First-principles data

r²SCAN with the coupling to phonons run on MoAlB MAB phase [Cmcm] finished: Sommerfeld coefficient γ (r2SCAN, SOC-corrected where applicable) = 1.96 mJ/(mol K²) [observed: Sommerfeld coefficient 1.941 mJ/(mol K²) (from the low-temperature heat capacity, on a polycrystal)]
r²SCAN run on ScMgAgGa [F-43m] finished: energy above the ground-state hull = 50 meV atom⁻¹, cohesive energy = 3.26 eV/atom, electronic density of states at the Fermi level N(EF) = 0.33 per eV per atom, bare Sommerfeld coefficient = 3.16 mJ/(mol K²), density = 5.55 g/cm3
r²SCAN+rVV10 run on amorphous Bi53Pb33Ta14 oxide (remark: a learned potential made the glass) finished: S_vib at T = 300 K = 3.63 k_B per atom, zero-point energy (ZPE) = 49.8 meV atom⁻¹
r²SCAN+U run on Ba2Zn2Ga2Cr7Sn2O22 [P-3m1, no. 164] finished: S_vib(50 K) = 33 J/(mol K), S_vib(100 K) = 144 J/(mol K), S_vib(200 K) = 407 J/(mol K), S_vib(298 K) = 651 J/(mol K), S_vib(600 K) = 1199 J/(mol K), S_vib(1000 K) = 1646 J/(mol K)